DFT results

[r2SCAN with spin–orbit coupling] Cu2MnGaSe4 (I-4): μ_orb of Se (spins ∥ c) = 0.004 Bohr magnetons
[r2SCAN] Nb2FeB2(1 0 0) surface (P4/mbm), terminated by Fe over B and, on the other side, terminated by B over Nb: mean surface excess energy per unit area = 3.26 J/m2, half the trace of the mean surface stress tensor (tensile positive) = 2.4 N/m
[rVV10] B1 potassium fluoride: shear modulus (isotropic average) = 19.0 GPa, orientation-averaged Young's modulus = 48.5 GPa, isotropic Poisson's ratio = 0.280, elastic stiffness coefficient c11 = 82.1 GPa, elastic stiffness coefficient c12 = 14.2 GPa, elastic stiffness coefficient c13 = 14.2 GPa; vs expt.: shear modulus 16 GPa, Young's modulus 41 GPa, Poisson's ratio 0.28, C11 64.9 GPa (single crystal, 300 K), C12 14.6 GPa (NaCl type, single crystal, 298 K)
[r2SCAN] CuVO3(11-20) surface (R3c): surface energy per unit area = 0.76 J/m2
[HSE06] BaLaZnNbO6 (P1): theoretical energy gap = 4.85 eV
[r2SCAN] Ba8Sr2Zn (Immm): plasma frequency ω_p = 1.30 eV, rms Fermi velocity ⟨v_F²⟩^(1/2) = 2.22 ×10⁵ m/s, ρλ = 71.8 ×10⁻¹⁶ Ω m², ω_p,min = 0.83 eV, maximum plasma frequency = 1.53 eV, ρ × λ (best axis) = 54.2 ×10⁻¹⁶ Ω m²
[r2SCAN] Sm3Rh2 (R-3): 450 nm reflectance = 56 %, 550 nm reflectance = 57 %, 633 nm reflectance = 56 %, 650 nm reflectance = 56 %
[r2SCAN+U+rVV10] Rb3Cr2SnBr9 (P-3m1): Rb 4p electron count per atom (filled states) = 6.0, band center ε_4p − E_F of occupied Rb states = -11.49 eV, Cr 3d electron count per atom (filled states) = 4.7, band center ε_3d − E_F of occupied Cr states = -2.31 eV, Sn 5s electron count per atom (filled states) = 1.9, band center ε_5s − E_F of occupied Sn states = -6.10 eV
[r2SCAN+rVV10] C19H9F6O3P (R-3c): electron effective mass in the ab plane = 3.3 m0, electron effective mass along the c axis = 13 m0
[r2SCAN+rVV10] cubic TbHg (100) deposited on cubic VN (100): work of separation per unit area = 2.64 J/m2, shortest distance across the interface = 2.28 angstrom, ΔΦ (film relative to the substrate) = -0.26 eV
[r2SCAN] Y3Pd7Ag2 (R-3m): EFG tensor eigenvalue V_zz for Ag = -10.6 ×10²¹ V/m², quadrupole asymmetry parameter for silver = 0.00
[r2SCAN] HgPuO4 (P21/c): magnetic polarization J = 0.23 T
[diffusion Monte Carlo on cohesion (with LDA's fixed nodes)] Sr(SCN)2 (C2/c): DMC cohesive energy = 5.16 eV per atom
[r2SCAN] KBa3BiO6 (R-3c): distance between the nearest bismuth and oxygen atoms = 2.15 angstrom, distance between the nearest potassium and oxygen atoms = 2.66 angstrom, distance between the nearest barium and oxygen atoms = 2.75 angstrom
[r2SCAN+rVV10] Sr2Cu2CoO2S2(1 0 5) surface (I4/mmm) (remark: about 0.5 eV less on a face of like energy): surface electron affinity at the semilocal level = 2.42 eV, surface IE (semilocal DFT) = 3.77 eV
[r2SCAN] Ni2Ge contact to Cd2SeTe (110): energy per unit interface area = 1.14 J/m2
[r2SCAN+rVV10] vanadium ditelluride (R3m): formation energy = -0.41 eV per atom
[r2SCAN] Zn4In2O7 (P6_3/mmc): theoretical energy gap = 1.12 eV
[r2SCAN] manganese silicon nitride (Pna2_1), temp. 300 K: phonon frequency below which 50% of the heat is carried for a grain size of 100 nm = 111 cm^-1, phonon frequency below which 90% of the heat is carried for a grain size of 100 nm = 356 cm^-1
[r2SCAN] ScAu2AgGa2 (P-3m1), Hf replacing Sc, substitution level 1/6: energy of substitution = 0.94 eV
[r2SCAN+rVV10] Be3ZnPo4(11-20) surface (P3m1): E_vac − E_VBM = 5.03 eV
[PBEsol] TiZr2MoN4 (P3m1): lowest ω_opt(Γ) (< 0 if imaginary) = 94.68 cm^-1
[r2SCAN] Ca2MgP2 (Cmc2_1): P 3p electron count per atom (filled states) = 5.0, mean energy of the filled phosphorus 3p states measured from the valence band edge = -1.45 eV
[r2SCAN] MgHf3Zr2N6 (C2/m): Bader partial charge averaged over Mg sites = 1.73 e, Bader partial charge averaged over Hf sites = 2.18 e, Bader partial charge averaged over Zr sites = 1.91 e, Bader partial charge averaged over N sites = -2.01 e
[r2SCAN] Ba2Mg12Sn7 (P-3): formation energy = -0.39 eV per atom
[LAK] Cu6Si2N (Fm-3m) (remark: doubtful: it includes the strain energy of another functional's geometry): formation energy = 0.33 eV per atom
[r2SCAN] Rb3Hg2ZnF9 (P-3m1): DOS effective mass m_d* of the conduction band = 0.42 m0, effective density of states in the conduction band at 300 K = 6.9e+18 cm⁻³, gap to the next-higher conduction band = 2.62 eV, hole eff. mass = 1.0 m0, hole DOS mass m_dh = 6.8 m0, VB effective density of states at 300 K = 4.5e+20 cm⁻³
[r2SCAN] CuRu2PtZn (C2/c): theoretical energy gap = 0.00 eV
[r2SCAN] V2Mn (I4/mmm), ε_biax = -0.5% in the (110) plane: lowest ω_opt(Γ) (< 0 if imaginary) = 232.8 cm^-1
[HSE06] zinc-blende GaAs (F-43m), Be on Ga's site next to a vacancy of Ga (remark: Be_Ga–v_Ga(0) can rearrange into a lower defect; the host may rearrange around Be_Ga–v_Ga(0); Be_Ga–v_Ga can rearrange into a lower defect; v_Ga can rearrange into a lower defect): E_bind (isolated defects minus complex) for E_F at the VBM = 0.27 eV, E_bind (isolated defects minus complex) for neutral defects = 0.27 eV
[r2SCAN+rVV10] RbKTeSe4 (Cm): distance to the convex hull = 3 meV/atom, atomization energy per atom = 2.89 eV per atom, crystal density = 4.38 g/cm^3, ΔE_f with SOC = -0.739 eV per atom
[r2SCAN+U] TlFe(SO4)2 (R-3): Curie–Weiss temperature = -24 K